- Mg<sub>3</sub>AgZn<sub>8</sub> (R3m): r²SCAN imaginary part of the dielectric constant due to interband transitions at 3 eV 12, imaginary part of the dielectric constant due to interband transitions at 5 eV 2.3
- ScZrPTe (R3m): r²SCAN mean Bader atomic volume of scandium 12.0 Å³, mean Bader atomic volume of zirconium 14.7 Å³, mean Bader atomic volume of phosphorus 26.1 Å³, mean Bader atomic volume of tellurium 34.0 Å³
- Ga2SiTe (I-42d), neutral Si vacancy, Si-rich: r2SCAN+rVV10 change in total magnetic moment 0.0 μB
- GaW<sub>4</sub>S<sub>8</sub> (F-43m): r²SCAN magnetic moment at the W site 0.15 μB
- SrCa2Zn2Ga2 (R-3m): r²SCAN Drude plasma energy ħΩ_p 2.92 eV, Fermi velocity v<sub>F</sub> (rms) 4.69 ×10⁵ m/s, electrical resistivity times electron MFP 29.3 ×10⁻¹⁶ Ω m², ħω_p,min 2.34 eV, largest principal plasma frequency 3.17 eV, product of bulk resistivity and mean free path (ρ<sub>0λ</sub>) along the optimal axis 24.8 ×10⁻¹⁶ Ω m²
- Ba<sub>3</sub>GeSe<sub>4</sub> (Pmn2<sub>1</sub>): HSE06 computed band gap 2.69 eV
- Sr<sub>2</sub>Ca<sub>3</sub>Pd<sub>2</sub> (C2/m): r²SCAN imaginary part of the dielectric constant due to interband transitions at 0.5 eV 77, imaginary part of the dielectric constant due to interband transitions at 0.75 eV 46, imaginary part of the dielectric constant due to interband transitions at 1 eV 35, imaginary part of the dielectric constant due to interband transitions at 1.25 eV 24, imaginary part of the dielectric constant due to interband transitions at 1.5 eV 16, imaginary part of the dielectric constant due to interband transitions at 2 eV 7.3
- CrFeRh<sub>2</sub> (Pmmm): r²SCAN second-order elastic constant C<sub>44</sub> 164 GPa, second-order elastic constant C<sub>55</sub> 88.2 GPa, second-order elastic constant C<sub>66</sub> 160 GPa
- Sc2CoCuSn2 (Pmc21): GGA-PBEsol elastic shear modulus 41 GPa, Young's modulus E 110 GPa
- Mg<sub>2</sub>SO (Cmmm), +5.4% shear strain between [010] and [100]: r2SCAN+D3(BJ)-ATM ε<sub>s</sub> 6.5
- Sc3GaO6 (Ia-3): the study of doping limits (r2SCAN, against HSE06's band edges) p-type doping limit above the VBM 0.94 eV, E<sub>CBM</sub> − E<sub>pin</sub> for n-type doping 0.21 eV
- Sm<sub>3</sub>WO<sub>6</sub>(BO<sub>3</sub>) (P6<sub>3</sub>): r²SCAN ε<sub>s</sub> 14.6
- Pd6Cu5S (Immm): r²SCAN mean Bader atomic volume of palladium 15.3 Å³, mean Bader atomic volume of copper 11.2 Å³, mean Bader atomic volume of sulfur 13.5 Å³
- TiV (Pm-3m): r2SCAN-L (remark: not the ground state; doubtful) E<sub>form</sub> 0.14 eV atom⁻¹
- HfNi4P2 (P42/mnm): r²SCAN a-axis thermal pressure coefficient at 300 K 6.6 MPa/K, b-axis thermal pressure coefficient at 300 K 6.6 MPa/K, ∂P<sub>c</sub>/∂T at constant strain at 300 K 7.0 MPa/K
- Nb<sub>3</sub>N<sub>2</sub> (R-3c): HSE06 E<sub>form</sub> -1.12 eV atom⁻¹
- non-crystalline SiCaO<sub>x</sub>N<sub>y</sub> (Si:Ca = 86:14, O:N = 75:25): r2SCAN+rVV10 (remark: a learned potential made the glass) mean Born charge of Ca 2.32 e, mean Born charge of N -2.06 e, mean Born charge of O -1.75 e, mean Born charge of Si 3.14 e
- K<sub>3</sub>Cu<sub>3</sub>Th<sub>2</sub>S<sub>7</sub> (Cmcm), on the r2SCAN structure: r2SCAN0 computed band gap 3.22 eV; vs measured: optical gap = 2.49 eV (at an unstated temperature, by optical spectroscopy)
- Nb<sub>4</sub>Ir<sub>5</sub>Al (P4/mmm): r²SCAN imaginary part of the dielectric constant due to interband transitions at 3 eV 25, imaginary part of the dielectric constant due to interband transitions at 5 eV 14
- PbSe2 (I4/mcm): r2SCAN+rVV10 color coordinate L* 69, a* -1, b* coordinate in CIELAB colour space -2, CIELAB chroma C* 2
- Na<sub>3</sub>Eu<sub>3</sub>Bi<sub>2</sub>Sb (P-62m), 151Eu Mössbauer parameters: r2SCAN+rVV10 δ<sub>IS</sub> (Eu, rel. to EuF<sub>3</sub>) -11.6 mm/s, Eu quadrupole coupling constant 10.90 mm/s, V<sub>zz</sub> at the Eu nucleus 8.67 ×10²¹ V/m², europium electric field gradient (EFG) asymmetry parameter 0.10
- KNiO2 (I-42d): r²SCAN largest local moment 1.66 μB, spontaneous magnetization 0.00 T, E(lowest non-FM order) − E(FM) -186.7 meV per magnetic atom
- PbFeF5 (C2/c): HSE06 computed minimum direct band gap 3.92 eV, bandgap calculated with spin–orbit coupling (SOC) 3.89 eV
- RbLa3Se4 (P63/mmc): phonons alone in r2SCAN, at 300 K electron λ<sub>mfp</sub> (300 K, r2SCAN) 4.3 nm
- Ti<sub>3</sub>GeO<sub>8</sub> (C222): HSE06, on the structure from r2SCAN ion-clamped dielectric constant from the HSE06 hybrid functional 4.85
- Mg<sub>4</sub>Cd<sub>2</sub>SeS<sub>5</sub> (10-10) surface (P3m1): r²SCAN surface energy σ 0.52 J m-2
- KLiPu<sub>2</sub>O<sub>4</sub> (Cmcm): r2SCAN+U magnetic moment at the Pu site 4.34 μB
- Fe<sub>3</sub>Ni<sub>12</sub>Pt (P4/mmm): r²SCAN E<sub>form</sub> -0.11 eV atom⁻¹
- Fe2V3O8 (Cmc21): r2SCAN+U d(log moment)/d(log volume) 0.13, K 167 GPa
- Na<sub>2</sub>Ga<sub>2</sub>Te<sub>3</sub> (C2/m): r2SCAN+rVV10 hole effective mass at 11° from the normal to the ab plane 0.38 m_e, hole effective mass along [010] 2.0 m_e, hole mass 11° off the a-axis 2.2 m_e
- non-crystalline Zr<sub>0.66</sub>Sr<sub>0.18</sub>Al<sub>0.16</sub>O<sub>1.74</sub>: r2SCAN+rVV10 (remark: a learned potential made the glass) specific heat capacity in the harmonic approximation at 100 K 0.191 kJ/(kg K), specific heat capacity in the harmonic approximation at 150 K 0.295 kJ/(kg K), specific heat capacity in the harmonic approximation at 200 K 0.376 kJ/(kg K), specific heat capacity in the harmonic approximation at 250 K 0.436 kJ/(kg K), specific heat capacity in the harmonic approximation at 300 K 0.479 kJ/(kg K), specific heat capacity in the harmonic approximation at 400 K 0.534 kJ/(kg K)
- CsSrBi (P4/nmm): r2SCAN with spin–orbit coupling valence-band spin-splitting energy 0.00 meV, α (VB spin splitting) 0.00 eV Å, CB spin splitting 0.00 meV, CB spin-splitting coefficient α 0.00 eV Å